Computed values

Q: What does DFT-r2SCAN give for tetragonal FeSn4 (I4/mmm, no. 139)?
A: The magnitude of ms(Fe) with SOC is 2.21 μB and the total spin magnetic moment with spin-orbit coupling is 1.80 μB per formula unit.

Q: What does DFT-r2SCAN give for monoclinic Eu2MgMoO6 (C2/m, no. 12)?
A: The magnetic polarization J is 1.35 T and the Fermi-level spin polarization is 100 %.

Task: estimate the r2SCAN+rVV10 result for tetragonal AgMg2GeTe4 (I-42m, no. 121).
Answer: CIE L* 56, color coordinate a* 6, b* 0.00 and C* (CIELAB color) 6

Q: What does DFT-r2SCAN give for orthorhombic NaBeB3O6 (Pna21, no. 33)?
A: The mean net atomic charge of Na from Bader analysis is 0.91 e, the mean net atomic charge of Be from Bader analysis is 1.76 e, the mean net atomic charge of B from Bader analysis is 2.42 e and the mean net atomic charge of O from Bader analysis is -1.66 e.

Task: estimate the DFT-r2SCAN result for tetragonal Co3Pd5 (P4/mmm, no. 123).
Answer: worst-axis ρ0λ 14.6 ×10⁻¹⁶ Ω m² and transport spin polarisation 43 %

Q: What does DFT-PBEsol give for a tetragonal CrMn2Si(110) slab (P4/mmm, no. 123) (7.9-Å-thick slab) (remark: doubtful)?
A: The avg. NN distance rNN is 2.367 Å, the distance between the top and bottom atomic planes of the slab is 6.361 Å and the shortest interatomic distance is 2.337 Å.

Task: estimate the DFT-r2SCAN result for rhombohedral Mn8Si (R-3m, no. 166).
Answer: magnetization M 0.00 μB per atom

Q: What does DFT-r2SCAN give for MnFeN2 (I-42d)?
A: The magnetization M is 0.25 μB per atom.

Task: estimate the r2SCAN+U result for triclinic MgCoFe2Ti3(PO4)6 (P1, no. 1).
Answer: electron DOS mass mde 11 mₑ, effective DOS Nc (T = 300 K) 9.3e+20 per cm³, energy distance to the next-lowest conduction band with the same spin orientation 0.19 eV, ΔE from CBM to opposite-spin CBM 0.24 eV, effective hole mass for density of states calculations 15 mₑ and effective valence band density of states (300 K) 1.4e+21 per cm³

Q: What does rev-vdW-DF2 give for orthorhombic CuC2N3 (Cmcm, no. 63) (remark: doubtful: it relaxed to a cell whose proportions differ from the given one's by over 8%)?
A: The enthalpy of formation is 0.30 eV per atom.

Q: What does DFT-r2SCAN give for Ta2MnRu (Fm-3m)?
A: The elastic modulus c11 is 419 GPa, the elastic modulus c12 is 186 GPa and the elastic modulus c44 is 97.8 GPa.

Q: What does r2SCAN+U give for kagome-staircase Ni3V2O8?
A: The phonon cutoff frequency is 928 cm-1, the frequency of the highest longitudinal optical (LO) mode at the Γ point is 928 cm-1, the average phonon frequency is 394 cm-1, the Debye temperature from the mean lattice vibrational frequency is 755 K, the widest gap in the phonon density of states is 154 cm-1 and the vibrational energy at 0 K is 73.2 meV atom⁻¹.

Task: estimate the r2SCAN with spin–orbit coupling result for tetragonal Zr4CoSi (P4/mcc, no. 124).
Answer: magneto-crystalline anisotropy energy density K_MCA -0.78 MJ/m³ and E_MAE -0.55 meV per magnetic atom

Q: What does DFT-r2SCAN give for orthorhombic Sc11Pt4In9 (Cmmm, no. 65)?
A: The magnetization M is 0.03 μB per atom.

Q: What does DFT-r2SCAN give for tetragonal ScCo2NiB (P4/mmm, no. 123)?
A: The imaginary dielectric function ε2 (interband only) at 3 eV is 13 and the imaginary dielectric function ε2 (interband only) at 5 eV is 7.8.

Task: estimate the DFT-r2SCAN result for orthorhombic RuAu5Zn6 (Cmmm, no. 65).
Answer: main component Vzz of the EFG tensor at Ru 3.70 ×10²¹ V/m², EFG asymmetry parameter η at the Ru site 0.79, modulus of the ruthenium nuclear quadrupole coupling e²Qq/h 41.1 MHz and highest zero-field quadrupole resonance frequency of the Ru nuclei 11.3 MHz

Q: What does DFT-HSE06 give for Ca vacancy in Ca4Bi2O (I4/mmm) (site 4c at 0 0.5 0)?
A: The acceptor level (0/1-) above Ev is 0.00 eV, the acceptor level (0/1-) below Ec is 1.43 eV, the double acceptor level (1-/2-) above Ev is 0.03 eV and the double acceptor level (1-/2-) below Ec is 1.39 eV.

Q: What does r2SCAN with spin–orbit coupling give for tetragonal Co5ZnGa4 (P4/mmm, no. 123)?
A: The magneto-crystalline anisotropy energy density K_MCA is 0.69 MJ/m³ and the E_MAE is 0.10 meV per magnetic atom.

Q: What does DFT-r2SCAN give for trigonal La6MgSn2S14 (P3, no. 143)?
A: The distance to the convex hull is 0.0 meV atom⁻¹, the crystal binding energy relative to isolated atoms is 5.12 eV per atom, the D_calc is 4.55 g/cm3 and the heat of formation with spin-orbit effects included is -1.938 eV per atom.

Task: estimate the r2SCAN with HSE06 band edges result for F on O's site in normal spinel Mg2TiO4 (Fd-3m).
Answer: number of singly occupied orbitals in the +1 charge state 0.00, number of singly occupied orbitals in the 0 charge state 1 and number of singly occupied orbitals in the -1 charge state 0.00

Task: estimate the r2SCAN+rVV10 result for tetragonal Tl2SnSe5 (I4/mcm, no. 140).
Answer: enthalpy of formation -0.34 eV per atom

Q: What does DFT-r2SCAN give for cubic Ru2ZrGe (Fm-3m, no. 225)?
A: The distance to the convex hull is 0.0 meV atom⁻¹, the crystal binding energy relative to isolated atoms is 6.20 eV per atom and the D_calc is 9.98 g/cm3.

Q: What does r2SCAN+U give for rhombohedral SrNi2TeO6 (R3, no. 146)?
A: The elastic shear modulus is 60.3 GPa, the tensile modulus is 158 GPa, the Poisson's ratio σ is 0.31, the D_calc is 5.94 g/cm3, the bulk modulus is 137 GPa and the universal anisotropy is 0.31.

Task: estimate the DFT-r2SCAN result for the (02-21) surface of LaLuO3 (R-3).
Answer: surface formation energy 0.89 J/m²

Q: What does r2SCAN+rVV10 on a learned potential's paths give for silver diffusing interstitially in tetragonal AgAl3As2Te2 (P-4m2, no. 115) (ion charge: 1, path: the easiest)?
A: The migration energy is 0.08 eV.

Q: What does DFT-r2SCAN give for monoclinic Ag3Sc3HfS8 (C2/m, no. 12)?
A: The main component Vzz of the EFG tensor at Hf is -5.15 ×10²¹ V/m², the EFG asymmetry parameter η at the Hf site is 0.50, the modulus of the hafnium nuclear quadrupole coupling e²Qq/h is 420 MHz and the highest zero-field quadrupole resonance frequency of the Hf nuclei is 87.6 MHz.

Task: estimate the r2SCAN+U shifted to the HSE06 gap result for Li4CoAlO6 (C2).
Answer: n(589 nm, E ⊥ ab) 2.78, index of refraction along b at a wavelength of 589 nm 3.20 and refractive index na at 589 nm 3.23

Task: estimate the DFT-r2SCAN result for an aluminum-for-nickel substitution (AlNi) in hexagonal HfNiP (P-6m2, no. 187) (substitution level 1/12).
Answer: a-axis lattice constant 3.738 Å, cell parameter along the c axis 3.584 Å, doped-site bond distance d_avg, averaged over the 3 nearest neighbours 2.273 Å and change in average atomic volume 0.805 %

Task: estimate the r2SCAN+rVV10 result for a HfTe2(0001)/Ca3AsN(110) stack (remark: this method failed a lab check: work of separation).
Answer: work of separation 0.65 J/m²

As measured, BiNbO4 (Pnna) has a band gap of 3.08 eV (powder, diffuse reflectance).
Q: What does G₀W₀@r2SCAN give for alpha-BiNbO4?
A: The calculated G0W0 band gap is 4.47 eV.

Task: estimate the r2SCAN+U+rVV10 result for FePdBr4 (I-4).
Answer: volume per atom 28.1 Å³ per atom

Q: What does DFT-r2SCAN give for tetragonal Mo2IrB2 (P4/mbm, no. 127)?
A: The number of 4d electrons per molybdenum atom in filled states is 5.1, the EF-referenced center of mass of the occupied Mo 4d partial DOS is -3.42 eV, the number of 5d electrons per iridium atom in filled states is 7.7, the EF-referenced center of mass of the occupied Ir 5d partial DOS is -4.26 eV, the number of 2p electrons per boron atom in filled states is 2.5 and the EF-referenced center of mass of the occupied B 2p partial DOS is -4.89 eV.